compound & symmetry & system & method & remark & highest-frequency Γ mode without LO–TO splitting [1/cm] & measured \\
\hline
Na2 O3 Te1 & P321 & - & PBEsol & without LO-TO splitting & 742 & - \\
La1 O3 & Cmcm & - & r2SCAN & without LO-TO splitting & 1228 & - \\
Ta5 W1 & P4/mmm & - & r2SCAN & without LO-TO splitting & 178 & - \\
C3 Cr2 Ta4 & P3m1 & - & PET-OMat-S (machine-learned potential) & without LO-TO splitting & 669 & - \\
Cs2POF5 & I4mm & - & r2SCAN & without LO-TO splitting & 1055 & - \\
SrCaCuO3 & Imm2 & - & r2SCAN & without LO-TO splitting & 584 & - \\
CdAg5 & F-43m & - & HISS & without LO-TO splitting & 249 & - \\
delafossite LaCuO2 & R-3m & - & RPBE & without LO-TO splitting & 599 & highest zone-centre phonon 652 cm⁻¹ (3-layer polytype, powder, Raman) \\
monoclinic Cu2GeS3 & - & -1.5% biaxial strain in the (001) plane & r2SCAN & without LO-TO splitting & 411 & - \\
L12 Pt3Ag & Pm-3m & +1.6% uniaxial strain along [001], other dimensions held & EAM (force field) & without LO-TO splitting & 182 & - \\
TiCu2Al & Fm-3m & -0.8% biaxial strain in the (001) plane & HISS & without LO-TO splitting & 306 & - \\
ordered In0.75Ga0.25As0.25Sb0.75 & R3m & on the lattice of In3GaPSb3 & r2SCAN & without LO-TO splitting & 219 & - \\
hcp Mg & P63/mmc & +2% biaxial strain in the (0001) plane & PET-OMat-S (machine-learned potential) & without LO-TO splitting & 247 & unstrained Mg (hcp, P63/mmc): highest zone-centre phonon 7.23 THz (290 K, Γ3+ mode, from force-constant fit to measured phonon data) \\
CdInPS & R3m & - & r²SCAN+rVV10 & without LO-TO splitting & 320 & - \\
As2 Ga4 N1 P1 & P-42m & - & LDA & without LO-TO splitting & 463 & - \\
Ga2NAs & P3m1 & +1.5% biaxial strain in the (11-20) plane & PBEsol & without LO-TO splitting & 590 & - \\
Sc3N2 & R-3m & - & SevenNet-0 (machine-learned potential) & without LO-TO splitting & 565 & - \\
Mg1 Rb2 Se4 Si1 & I-42m & on the lattice of Rb2MgSiS4 & r2SCAN & without LO-TO splitting & 434 & - \\
Cu1 Pt8 & I4/mmm & - & GFN1-xTB (tight binding) & without LO-TO splitting & 142 & - \\
Hg3 S1 Se1 Te1 & Cm & - & r2SCAN & without LO-TO splitting & 241 & - \\
Ge1 Se1 Te1 & P21/m & - & r²SCAN+rVV10 & without LO-TO splitting & 230 & - \\
VCoGe & F-43m & - & PBEsol & without LO-TO splitting & 302 & - \\
V2Se3Te & P-6m2 & - & rVV10 & without LO-TO splitting & 310 & - \\
ordered In0.25Al0.75Sb & P3m1 & +2% biaxial strain in the (11-20) plane & PET-OMat-S (machine-learned potential) & without LO-TO splitting & 296 & - \\